DFT results

With a Pourbaix diagram (r2SCAN, with tabulated energies of ions and oxides), we obtain for Sc11Ge10 (I4/mmm) (pH: 7) a driving force to decompose in water at pH 7 and 0 V of 2.42 eV per atom, a share of its atoms other than O and H that dissolve or leave as gas at pH 7 and 0 V of 0.00 % and a volume of the solids with oxygen that it turns into at pH 7 and 0 V, over its own of 1.5.

Calculations on Al9Ir2Cs (P6/mmm) (pH: 7) with a Pourbaix diagram (r2SCAN, with tabulated energies of ions and oxides) yield a driving force to decompose in water at pH 7 and 0 V of 3.19 eV per atom and a share of its atoms other than O and H that dissolve or leave as gas at pH 7 and 0 V of 8 %.